Simulation summary

With LDA, we obtain for Mo5Ru3Ni2 (Cm) (at 5 GPa) a theoretical band gap of 0.00 eV.

With r²SCAN, we obtain for CaAg2S2 (P-3m1) (at the lattice parameters of SrAg2S2) a theoretical band gap of 1.15 eV.

Calculations on TaSn3S8 (P-3m1) with HSE06+D3(BJ) yield a theoretical band gap of 0.00 eV.

With HSE06+D3(BJ), we obtain for C6H12CuN2O8 (P-1) a theoretical band gap of 4.13 eV.

With MS0, we obtain for CaGe2Si2 (P63/mmc) a theoretical band gap of 0.00 eV.

Calculations on BaInSnH (P3m1) with GGA-PBEsol yield a theoretical band gap of 0.40 eV.

Calculations on CsCl-type YAg (treated as non-magnetic) with r²SCAN yield a theoretical band gap of 0.00 eV. In the lab, YAg (B2 (CsCl type), Pm-3m) shows a band gap of 0 eV (a metal, no gap).

Calculations on CuMg30FeO32 (P4/mmm) with HSE yield a theoretical band gap of 1.33 eV.

With rSCAN, we obtain for PtPd3 (P-6m2) a theoretical band gap of 0.00 eV.

With r²SCAN, we obtain for MgInGaSn (F-43m) a theoretical band gap of 0.00 eV.

With r²SCAN, we obtain for Ba2MgZn4Al3 (P-4m2) a theoretical band gap of 0.00 eV.

With r2SCANh, we obtain for Al5P3As2 (R3m) a theoretical band gap of 2.18 eV.

With evGW0@r2SCAN, we obtain for W2MoSe6 (P-6m2) (-0.75% equibiaxial strain in (0001)) a theoretical band gap of 1.54 eV.

With r²SCAN, we obtain for Pd3Tl2Se2 (R-3m) a theoretical band gap of 0.00 eV.

With r2SCAN-L, we obtain for MnPd8 (I4/mmm) (spin-polarized, FM) a theoretical band gap of 0.00 eV.

With DD-RSH-CAM, we obtain for CS14 (R-3m) (at a pressure of 1.5 GPa) a theoretical band gap of 4.17 eV.

With G0W0 from r2SCAN, plus r2SCAN's shift by spin-orbit coupling, we obtain for InSb2Se4Br (C2/m) (after r2SCAN+rVV10 structural relaxation) a theoretical band gap of 1.64 eV. Experimentally, it has a band gap of 1.35 eV (UV-vis diffuse reflectance).

With HSE, we obtain for Tl3Cu2PdBr8 (P-3m1) a theoretical band gap of 0.00 eV.

With HSE, we obtain for the (110) facet of TiRhAs (F-43m) (10.3 Å thin film) a theoretical band gap of 0.55 eV.

With GAM, we obtain for AlN (R3m) (at a pressure of 7.5 GPa) a theoretical band gap of 4.17 eV. Experiment gives AlN (phase not stated) a band gap of 6.0 eV (gate dielectric).

Calculations on InCrTe2 (R-3m) with HSE yield a theoretical band gap of 0.00 eV.

Calculations on InZnF3 (Pm-3m) with GGA-PBEsol yield a theoretical band gap of 2.59 eV.

With GGA-PBEsol, we obtain for ReNiSn (F-43m) (on the lattice of MnNiSn) a theoretical band gap of 0.00 eV.

With HSE, we obtain for Sm3Sc(HO2)(SeO4)4(OH)3·4H2O (P1) (remark: 4f levels left out) a theoretical band gap of 4.69 eV.

Calculations on the (11-20) facet of Mn2Fe5Co (R3m) (6.0 Å thin film) with r²SCAN yield a theoretical band gap of 0.00 eV.

Calculations on the (100) surface of Y4BiTe3 (I4/mmm) (12.2 Å film) with HSE12s yield a theoretical band gap of 0.00 eV.

Calculations on MoO3 (Pmc2_1) with HSE yield a theoretical band gap of 3.09 eV. When MoO3 (Pnma) is measured, the band gap is 2.9 eV (crystalline).

With HSE, we obtain for HgW7F48 (Pm) a theoretical band gap of 3.60 eV.

With HSE, we obtain for Y2Zn2In (P4/mbm) a theoretical band gap of 0.00 eV.

With HSE, we obtain for ZrCu4Cd (F-43m) a theoretical band gap of 0.00 eV.

With r²SCAN, we obtain for In4Sn3O12 (P-1) a theoretical band gap of 1.79 eV. When In4Sn3O12 (alloy, R-3) is measured, the optical gap is 3.8 eV (film, UV absorption edge).

Calculations on the (001) facet of ScZrCoSi2 (C2/m) (8.2 Å thin film) with HSE yield a theoretical band gap of 0.00 eV.